Computed values

compound; space group; case; functional; remark; result; measured
Cu2HgSSe3Ti; Cm; -; DFT (PBEsol); -; lowest q = 0 optical phonon frequency ν_opt (minus sign if imaginary) 33.45 cm-1; -
BaH6NiZn; P-6m2; -; r2SCAN meta-GGA; -; lowest q = 0 optical phonon frequency ν_opt (minus sign if imaginary) 105.6 cm-1; -
AlGa6N2P5; Cm; -; PET-OMat-S (machine-learned potential); -; lowest q = 0 optical phonon frequency ν_opt (minus sign if imaginary) 79.75 cm-1; -
K2NaInI4; P2/m; +1.5% uniaxial strain along [010]; r2SCAN meta-GGA; -; "lowest q = 0 optical phonon frequency ν_opt (minus sign if imaginary) 27.17 cm-1; one-third of the trace of the high-frequency dielectric tensor 3.463; polarization-averaged long-wavelength refractive index 1.861"; -
MgZrN2; I41/amd; -; SG4; -; lowest q = 0 optical phonon frequency ν_opt (minus sign if imaginary) 178.6 cm-1; -
CaP2Zn2; P-3m1; -; DFT (PBEsol); -; "lowest q = 0 optical phonon frequency ν_opt (minus sign if imaginary) 90.67 cm-1; mean κ_lat (T = 300 K) 6.831 W/m·K; κ_L (⊥ c, 300 K) 7.718 W/m·K; lattice thermal conductivity parallel to c (300 K) 5.056 W/m·K; mean κ_lat of the monoisotopic crystal at room temperature 7.050 W/m·K"; thermal conductivity 3.3 W/(m K) (295 K, experimental lattice thermal conductivity)
η-N2Ti3; R-3m; at a pressure of 5 GPa; MACE-MPA-0 (machine-learned potential); -; lowest q = 0 optical phonon frequency ν_opt (minus sign if imaginary) 161.9 cm-1; -
CdCu2SSe3Sn; Cm; -; MACE-MPA-0 (machine-learned potential); -; lowest q = 0 optical phonon frequency ν_opt (minus sign if imaginary) 49.77 cm-1; -
CoNiGeSi3; R3m; -; MACE-MPA-0 (machine-learned potential); -; lowest q = 0 optical phonon frequency ν_opt (minus sign if imaginary) 85.57 cm-1; -
Mn4NbTi; F-43m; -; DFT (PBEsol); -; lowest q = 0 optical phonon frequency ν_opt (minus sign if imaginary) 158.2 cm-1; -
CdMgSSe; P3m1; +3% (0001) biaxial strain; DFT (PBEsol); -; "lowest q = 0 optical phonon frequency ν_opt (minus sign if imaginary) 28.65 cm-1; one-third of the trace of the high-frequency dielectric tensor 5.559; polarization-averaged long-wavelength refractive index 2.358"; -
Ca4LiN6P3; Im-3m; -; HSE06 hybrid DFT; -; lowest q = 0 optical phonon frequency ν_opt (minus sign if imaginary) -711.4 cm-1; -
chalcopyrite AlCuS2; I-42d; +3% (110) biaxial strain; r2SCAN meta-GGA; -; lowest q = 0 optical phonon frequency ν_opt (minus sign if imaginary) 77.23 cm-1; -
AsCaLi; P-6m2; -; DFT-LDA; -; lowest q = 0 optical phonon frequency ν_opt (minus sign if imaginary) 109.6 cm-1; -
AsLi2O4Tl; I-42m; -; MACE-MPA-0 (machine-learned potential); -; lowest q = 0 optical phonon frequency ν_opt (minus sign if imaginary) 76.75 cm-1; -
CdCu; P4/mmm; -; N12; -; lowest q = 0 optical phonon frequency ν_opt (minus sign if imaginary) 168.0 cm-1; -
Al2AsP; R3m; -; r2SCAN meta-GGA; -; "lowest q = 0 optical phonon frequency ν_opt (minus sign if imaginary) 68.62 cm-1; mean κ_lat (T = 300 K) 52.28 W/m·K; κ_L (⊥ c, 300 K) 62.06 W/m·K; mean κ_lat of the monoisotopic crystal at room temperature 52.28 W/m·K"; -
Mg2MoO8Sc2W; C2/m; -; DFT (PBEsol); not the ground state; lowest q = 0 optical phonon frequency ν_opt (minus sign if imaginary) -364.3 cm-1; -
Mg5S2Te4Zn; P3m1; +2.4% (0001) biaxial strain; HSE06 hybrid DFT; -; lowest q = 0 optical phonon frequency ν_opt (minus sign if imaginary) 26.15 cm-1; -
AlGaS2; Cm; -; HSE06+D3(BJ); -; lowest q = 0 optical phonon frequency ν_opt (minus sign if imaginary) 71.35 cm-1; -
Ca2Pt3Sb; R-3m; -; MACE-MPA-0 (machine-learned potential); -; lowest q = 0 optical phonon frequency ν_opt (minus sign if imaginary) 52.51 cm-1; -
TeZn; P3m1; -; Stillinger-Weber (force field); -; lowest q = 0 optical phonon frequency ν_opt (minus sign if imaginary) 16.96 cm-1; -
scheelite GeO4Zr; -; +1.6% (100) biaxial strain; DFT (PBEsol); -; lowest q = 0 optical phonon frequency ν_opt (minus sign if imaginary) 156.9 cm-1; -
Ge4SiSn; Imm2; at a pressure of 3 GPa; r2SCAN meta-GGA; -; lowest q = 0 optical phonon frequency ν_opt (minus sign if imaginary) 63.12 cm-1; -
Ba3BeN2Se; P4/mmm; -; DFT-LDA; -; lowest q = 0 optical phonon frequency ν_opt (minus sign if imaginary) -135.6 cm-1; -
2H-Se2W; P63/mmc; -; r2SCAN+D3(BJ); -; lowest q = 0 optical phonon frequency ν_opt (minus sign if imaginary) 22.69 cm-1; -
HgLuO2Y; I4mm; -; HSE06 hybrid DFT; -; lowest q = 0 optical phonon frequency ν_opt (minus sign if imaginary) 64.23 cm-1; -
C4NbTa4; I4/m; -; MACE-MPA-0 (machine-learned potential); -; lowest q = 0 optical phonon frequency ν_opt (minus sign if imaginary) 115.0 cm-1; -
S2Se5TeZr4; P3m1; at the lattice parameters of Sn4S2Se5Te; r2SCAN+rVV10; -; lowest q = 0 optical phonon frequency ν_opt (minus sign if imaginary) 15.24 cm-1; -
AlFeNiTa; F-43m; at the lattice parameters of TaFeIrAl; r2SCAN meta-GGA; -; lowest q = 0 optical phonon frequency ν_opt (minus sign if imaginary) 169.1 cm-1; -
chalcopyrite As2MgSi; I-42d; -; r2SCAN meta-GGA; -; "lowest q = 0 optical phonon frequency ν_opt (minus sign if imaginary) 85.98 cm-1; mean κ_lat (T = 300 K) 21.88 W/m·K; κ_L (⊥ c, 300 K) 21.84 W/m·K; lattice thermal conductivity parallel to c (300 K) 21.94 W/m·K; mean κ_lat of the monoisotopic crystal at room temperature 22.14 W/m·K"; -
N4Ti4Zr; I4/m; -; MACE-MPA-0 (machine-learned potential); -; lowest q = 0 optical phonon frequency ν_opt (minus sign if imaginary) 149.0 cm-1; -